{"formula": "tiemannite (HgSe)", "xc": "HSEsol", "C33 [GPa]": 68.5, "C44 [GPa]": 25.1, "C66 [GPa]": 25.1, "measured": "C44 = 22 GPa (at 300 K, by pulse-echo sound-velocity measurements)"}
{"formula": "Sc₃Cd₂In", "sg": "P4/mmm", "xc": "r2SCAN", "C33 [GPa]": 86.64, "C44 [GPa]": 64.12, "polycrystalline Poisson's ratio ν (Hill average)": 0.311}
{"formula": "Ti6NO", "sg": "R-3", "xc": "PBEsol", "C33 [GPa]": 278.0, "C44 [GPa]": 94.40, "polycrystalline Poisson's ratio ν (Hill average)": 0.287, "polycrystalline P-wave velocity [km/s]": 7.463, "aggregate shear-wave velocity VS [km/s]": 4.077, "Debye temperature from elastic constants [K]": 570.7}
{"formula": "alpha-Zr", "xc": "PBE0", "C33 [GPa]": 177, "C44 [GPa]": 55.5, "C66 [GPa]": 56.5, "measured": "C33 = 164.8 GPa (single crystal, ultrasonic), C44 = 32 GPa (single crystal, ultrasonic), C66 = 43.2 GPa (α, single crystal, 73 K)"}
{"formula": "NbSe₃", "sg": "P2₁/m", "xc": "vdW-DF3-opt2", "C33 [GPa]": 101, "C44 [GPa]": 32.6, "C66 [GPa]": 19.3}
{"formula": "RuNiCu₂", "sg": "R3m", "xc": "r2SCAN", "C33 [GPa]": 347.5, "C44 [GPa]": 73.87, "polycrystalline Poisson's ratio ν (Hill average)": 0.323, "polycrystalline P-wave velocity [km/s]": 5.665, "aggregate shear-wave velocity VS [km/s]": 2.896, "Debye temperature from elastic constants [K]": 422.9}
{"formula": "MgAl2P2", "sg": "P63/mmc", "case": "on the lattice of MgIn2P2", "xc": "PBEsol", "C33 [GPa]": 91.06, "C44 [GPa]": 19.67, "polycrystalline Poisson's ratio ν (Hill average)": 0.200, "polycrystalline P-wave velocity [km/s]": 5.972, "aggregate shear-wave velocity VS [km/s]": 3.656, "Debye temperature from elastic constants [K]": 426.1}
{"formula": "Pb₇S₅SeTe", "sg": "R3m", "xc": "r2SCAN", "C33 [GPa]": 78.73, "C44 [GPa]": 45.43, "polycrystalline Poisson's ratio ν (Hill average)": 0.263, "polycrystalline P-wave velocity [km/s]": 3.518, "aggregate shear-wave velocity VS [km/s]": 1.995, "Debye temperature from elastic constants [K]": 217.2}
{"formula": "NbTeSe", "sg": "P3̄m1", "xc": "rVV10", "C33 [GPa]": 45.06, "C44 [GPa]": 13.29, "polycrystalline Poisson's ratio ν (Hill average)": 0.263}
{"formula": "LiYbAg₂P₂", "sg": "P3̄m1", "xc": "r2SCAN", "C33 [GPa]": 109.0, "C44 [GPa]": 28.93, "polycrystalline Poisson's ratio ν (Hill average)": 0.316, "polycrystalline P-wave velocity [km/s]": 4.043, "aggregate shear-wave velocity VS [km/s]": 2.096, "Debye temperature from elastic constants [K]": 269.4}
{"formula": "sillenite Bi₁₂GeO₂₀", "xc": "PBE0", "C33 [GPa]": 121, "C44 [GPa]": 21.6, "C66 [GPa]": 21.6, "measured": "C44 = 25.52 GPa (single crystal)"}
{"formula": "c-BP", "xc": "optB86b-vdW", "C33 [GPa]": 339, "C44 [GPa]": 185, "C66 [GPa]": 185, "measured": "C44 = 160 GPa (293 K)"}
{"formula": "CsBe₄As₃", "sg": "P4/mmm", "xc": "LDA", "C33 [GPa]": 83.48, "C44 [GPa]": 39.01, "polycrystalline Poisson's ratio ν (Hill average)": 0.207, "polycrystalline P-wave velocity [km/s]": 4.814, "aggregate shear-wave velocity VS [km/s]": 2.927, "Debye temperature from elastic constants [K]": 369.2}
{"formula": "SrAgLiGe₂", "sg": "I4̄m2", "xc": "PBEsol", "C33 [GPa]": 100.5, "C44 [GPa]": 42.07, "polycrystalline Poisson's ratio ν (Hill average)": 0.231, "polycrystalline P-wave velocity [km/s]": 4.329, "aggregate shear-wave velocity VS [km/s]": 2.559, "Debye temperature from elastic constants [K]": 308.6}
{"formula": "MgRu₂Al₃", "sg": "P4/mmm", "xc": "PBEsol", "C33 [GPa]": 130.8, "C44 [GPa]": 105.7, "polycrystalline Poisson's ratio ν (Hill average)": 0.214, "polycrystalline P-wave velocity [km/s]": 6.456, "aggregate shear-wave velocity VS [km/s]": 3.896, "Debye temperature from elastic constants [K]": 524.0}
{"formula": "MgZn₂S₂Se", "sg": "I4̄m2", "xc": "LDA", "C33 [GPa]": 96.38, "C44 [GPa]": 33.33, "polycrystalline Poisson's ratio ν (Hill average)": 0.359, "polycrystalline P-wave velocity [km/s]": 5.250, "aggregate shear-wave velocity VS [km/s]": 2.460, "Debye temperature from elastic constants [K]": 300.1}
{"formula": "IrRu", "sg": "P3̄m1", "xc": "r2SCAN", "C33 [GPa]": 680.0, "C44 [GPa]": 114.3, "polycrystalline Poisson's ratio ν (Hill average)": 0.298, "polycrystalline P-wave velocity [km/s]": 5.757, "aggregate shear-wave velocity VS [km/s]": 3.087, "Debye temperature from elastic constants [K]": 427.1}
{"formula": "Co₃Pd₂Si₅", "sg": "P4/mmm", "case": "lattice fixed to that of Co₃Ni₂Si₅", "xc": "PBEsol", "C33 [GPa]": 405.3, "C44 [GPa]": 105.3, "polycrystalline Poisson's ratio ν (Hill average)": 0.402, "polycrystalline P-wave velocity [km/s]": 7.122, "aggregate shear-wave velocity VS [km/s]": 2.881, "Debye temperature from elastic constants [K]": 442.0}
{"formula": "YbP", "sg": "Fm3̄m", "xc": "optB86b-vdW", "C33 [GPa]": 183, "C44 [GPa]": 25.4, "C66 [GPa]": 25.4, "measured": "C44 = 62 GPa (NaCl structure, single crystal, Brillouin scattering)"}
{"formula": "Ca₂AgO₆I", "sg": "R3", "xc": "PBEsol", "C33 [GPa]": 39.28, "C44 [GPa]": 22.16, "polycrystalline Poisson's ratio ν (Hill average)": 0.301, "polycrystalline P-wave velocity [km/s]": 4.381, "aggregate shear-wave velocity VS [km/s]": 2.339, "Debye temperature from elastic constants [K]": 319.7}
{"formula": "RhAs₃", "sg": "Im3̄", "xc": "LDA", "C33 [GPa]": 259, "C44 [GPa]": 77.4, "C66 [GPa]": 77.4}
{"formula": "hcp Ru", "sg": "P63/mmc", "xc": "SCAN", "C33 [GPa]": 726, "C44 [GPa]": 209, "C66 [GPa]": 213, "measured": "C33 = 624.2 GPa (hcp, single crystal, 298 K, adiabatic), C44 = 189.2 GPa (hexagonal, single crystal, 293 K, ultrasonic), C66 = 187.4 GPa (hexagonal, single crystal, 298 K)"}
{"formula": "HfRh₄Zn₂Si", "sg": "P4/mmm", "xc": "HSE06", "C33 [GPa]": 277.6, "C44 [GPa]": 91.34, "polycrystalline Poisson's ratio ν (Hill average)": 0.326, "polycrystalline P-wave velocity [km/s]": 5.419, "aggregate shear-wave velocity VS [km/s]": 2.756, "Debye temperature from elastic constants [K]": 382.5}
{"formula": "Sc₄RuPd₃", "sg": "P4/mmm", "xc": "PBEsol", "C33 [GPa]": 155.4, "C44 [GPa]": 52.58, "polycrystalline Poisson's ratio ν (Hill average)": 0.352, "polycrystalline P-wave velocity [km/s]": 5.098, "aggregate shear-wave velocity VS [km/s]": 2.438, "Debye temperature from elastic constants [K]": 317.5}